compound, source, unit cell volume [Å³]
"(NH4)2NaVF6 (cubic elpasolite, Fm-3m, Z = 4)", lab-measured, 610.9
"Nb3Sn (A15, Pm-3n, 8 atoms per cell, 298 K)", lab-measured, 148.3
"PuAl2 (Cu2Mg type, Fd-3m, Z = 8, Al-rich)", lab-measured, 483.4
"BiOCl (tetragonal, P4/nmm, Z = 2)", lab-measured, 112.4
"SeO2 (P42/mbc, Z = 8, diffraction)", lab-measured, 354.6
"Al3Ba10Ge7 (P63/mcm, 40 atoms per cell, X-ray diffraction)", lab-measured, 1356
"Ti2O3 (R-3c, hexagonal axes, 30 atoms per cell, diffraction)", lab-measured, 315.8
"LiCu2O2 (orthorhombic, Pnma, Z = 4, 300 K, powder X-ray diffraction)", lab-measured, 203.4
"TiGePt (Pnma, Z = 4)", lab-measured, 186.3
"CuH8C6N4 (Fdd2, 304 atoms per cell, 296 K, diffraction)", lab-measured, 3113
"K2ZnBr4 (P21/m, 14 atoms per cell, 291 K, diffraction)", lab-measured, 465.6
"Cr3Ge (A15, Pm-3n, Z = 2)", lab-measured, 99.32
"VGaCo2 (Fm-3m, Z = 4, diffraction)", lab-measured, 193.3
"BaBe2BO3F3 (P63, Z = 6, 153 K, diffraction)", lab-measured, 705
"PrCd11 (Pm-3m, 36 atoms per cell, powder X-ray diffraction)", lab-measured, 805.6
"Cu3As2O8 (P21/c, Z = 4, diffraction)", lab-measured, 618.2
"La2Zr2O7 (Fd-3m, Z = 8, polycrystal, X-ray diffraction)", lab-measured, 1262
"Mn9Au31 (P4/m, 40 atoms per cell, diffraction)", lab-measured, 635
"CaCu3Cr4O12 (Im-3, Z = 2)", lab-measured, 379.1
"Sm9Sb5O5 (P4/n, 38 atoms per cell, 296 K, diffraction)", lab-measured, 904.5
"CuSe2 (pyrite, Pa-3, Z = 4, synthesized under high pressure)", lab-measured, 229.6
"NbBe12 (ThMn12 type, I4/mmm, Z = 2)", lab-measured, 231.7
"Al13Ba7 (P-3m1, Z = 1, single crystal, X-ray diffraction)", lab-measured, 556.3
"BaSrTa2O7 (Immm, Z = 4, diffraction)", lab-measured, 631.5